First-principles data

crystal & symmetry & case & functional & remark & result & experiment \\
\hline
BaFeO$_5$Sr$_3$ & Pmmm & - & r2SCAN+rVV10 & - & density 5.38 g/cm³; signed distance to the hull of all other phases (positive above) 71 meV atom⁻¹; atomisation energy per atom 5.40 eV per atom & - \\
LiBGeO4 & I-4 & at 3 GPa & GW (G0W0@PBE) & - & calculated E$_g$ (direct) 7.890 eV & - \\
ThUGaAl3 & R3m & - & PBE & - & largest site-resolved magnetic moment 2.38 Bohr magnetons; μ$_{0M}$ 0.00 T; magnitude of the spin polarization at the Fermi level 0.0 %; energy advantage of parallel spin alignment over the best alternative arrangement -8 meV per magnetic atom & - \\
Ba$_2$F$_6$Mg & I4/mmm & - & HSE06 & - & calculated direct band gap 9.03 eV & - \\
Al2SiO5 & C2/c & - & r2SCAN & - & density 3.99 g/cm³; signed distance to the hull of all other phases (positive above) 85 meV atom⁻¹; atomisation energy per atom 6.38 eV per atom & Al2SiO5 (andalusite, Pnnm): density 3.15 g/cm³ \\
disilicon dinitride oxide & Cmc2$_1$ & +3% uniaxial strain along [010], other dimensions held & PBEsol & - & E(ε) − E(0) 7.886 meV atom⁻¹; uniaxial normal stress (compression negative) 7.472 GPa & - \\
AlIn3N4 & P-43m & - & PBEsol & doubtful & hole effective mass (harmonic mean over directions) 0.950 m₀ & - \\
In5Te6Cl3 & Pm & - & HSE06 & - & calculated energy gap 1.41 eV & - \\
cadmium diarsenide & I4$_1$22 & at 1 GPa & PBEsol & - & lowest zone-center optical phonon frequency (negative if imaginary) 49.13 cm-1; mean phonon thermal conductivity κ$_{ph}$ at a temperature of 300 K 3.132 W/m-K; lattice thermal conductivity perpendicular to the c axis at 300 K 2.262 W/m-K; lattice contribution to the c-axis thermal conductivity at 300 K 4.871 W/m-K; isotropic average of the lattice thermal conductivity tensor at 300 K in the absence of isotopic disorder 3.149 W/m-K & - \\
Zr5ZnSb3 & P63/mcm & - & r2SCAN, for the best-conducting or the mean polarisation & above a zero of ε1 at 0.83 eV that is too damped to count & lowest plasmon energy for the electric field along the most conductive direction or averaged over directions 17.78 eV & - \\
LuNi$_4$P$_2$ & P4$_2$/mnm & - & PBEsol+DMFT at 600 K with a fixed double counting & - & smaller of the magnetic-ion shares of the valence and conduction band edge states in DMFT, taken as 0 when no gap exists or a wide band sets it 0.0 % & - \\
KAuSb & P63/mmc & - & r2SCAN & - & largest site-resolved magnetic moment 0.08 Bohr magnetons; μ$_{0M}$ 0.03 T; magnitude of the spin polarization at the Fermi level 35 %; energy advantage of parallel spin alignment over the best alternative arrangement 6.3 meV per magnetic atom & - \\
Ta5Ga3 & I4/mcm & - & r2SCAN & - & density 13.94 g/cm³; signed distance to the hull of all other phases (positive above) 14 meV atom⁻¹; atomisation energy per atom 6.37 eV per atom; N(E$_F$) 0.54 per eV per atom & - \\
TbNiSi2 & Cmcm & - & PBE & - & volume per atom 16.4 Å^3/atom & volume 16.24 Å³/atom (diffraction) \\
Be$_2$N$_2$Pb & I4/mcm & - & r2SCAN & - & heat of formation -0.47 eV per atom & - \\
SrGa2 & P6/mmm & - & PBE & - & volume per atom 26.7 Å^3/atom & - \\
AuInPd$_2$ & P$\bar{3}$m1 & - & PBE & - & heat of formation -0.20 eV per atom & - \\
manganese(III) arsenate & P$\bar{1}$ & - & r2SCAN+U & - & density 3.88 g/cm³ & - \\
Al$_5$RuTi$_2$ & P4/mmm & on the lattice of W2RuAl5 & r2SCAN & - & electronic density of states near the Fermi level (within about 0.2 eV) 0.770 states/eV per atom & - \\
IrCuAl2 & P4/mmm & on the lattice of NiCuAl2 & PBEsol & without LO-TO splitting & ω$_{max}$(Γ) 443 cm-1 & - \\
MgZnSi2O6 & R-3 & - & r2SCAN+rVV10 & - & lowest Γ-point optical vibrational wavenumber 60 cm-1; highest zone-centre phonon wavenumber with the longitudinal-optical (LO) correction 1134 cm-1 & - \\
H$_4$I$_3$In$_2$N & Amm2 & - & rev-vdW-DF2 & - & total magnetic moment per atom 0.00 Bohr magnetons per atom & - \\
AuC$_{16}$HgK$_3$ & P$\bar{6}$m2 & - & r2SCAN & - & heat of formation -0.10 eV per atom & - \\
AuCl$_3$Cs$_4$ & P4/mmm & - & r2SCAN+rVV10 & - & heat of formation -1.83 eV per atom & - \\
Sc2YN3 & C2/m & - & PBEsol & - & volume per atom 12.3 Å^3/atom & - \\
Ga$_2$PtSc & Cmcm & - & r2SCAN & - & modulus of elasticity in shear 59 GPa; modulus of elasticity 153 GPa & - \\
BBa$_3$O$_6$V & P2$_1$ & - & r2SCAN+U & the magnetic order is undecided & largest site-resolved magnetic moment 1.38 Bohr magnetons; μ$_{0M}$ 0.13 T; energy advantage of parallel spin alignment over the best alternative arrangement 0.0 meV per magnetic atom & - \\
InNi$_2$Tb$_5$ & I4/mcm & - & r2SCAN & 4f moments left out; the magnetic order is undecided & largest site-resolved magnetic moment 0.02 Bohr magnetons; μ$_{0M}$ 0.02 T; magnitude of the spin polarization at the Fermi level 6 %; energy advantage of parallel spin alignment over the best alternative arrangement 2 meV per magnetic atom & - \\
GaNi$_2$Sc & Fm$\bar{3}$m & - & LDA & - & electronic density of states near the Fermi level (within about 0.2 eV) 0.575 states/eV per atom; mean magnitude of the group velocity on the Fermi surface 4.845 10⁵ m/s; G$_{VRH}$ 57.35 GPa; VRH Young's modulus 154.0 GPa; elastic stiffness coefficient c$_{11}$ 210.8 GPa; elastic stiffness coefficient c$_{12}$ 139.7 GPa & - \\
hexagonal BiRb$_3$ & - & - & r2SCAN+rVV10 & - & density 3.84 g/cm³; signed distance to the hull of all other phases (positive above) -96 meV atom⁻¹; atomisation energy per atom 1.74 eV per atom & BiRb3 (cubic): density 4.27 g/cm³ (X-ray density) \\
O$_{21}$P$_6$SiTh$_2$ & P2$_1$/m & - & PBE0 & - & volume per atom 15.5 Å^3/atom & - \\
diantimony tritelluride & R$\bar{3}$m & free-standing 2D crystal, 2 layers & PBE+D3(BJ) & - & energy of cleavage 0.47 J/m2 & - \\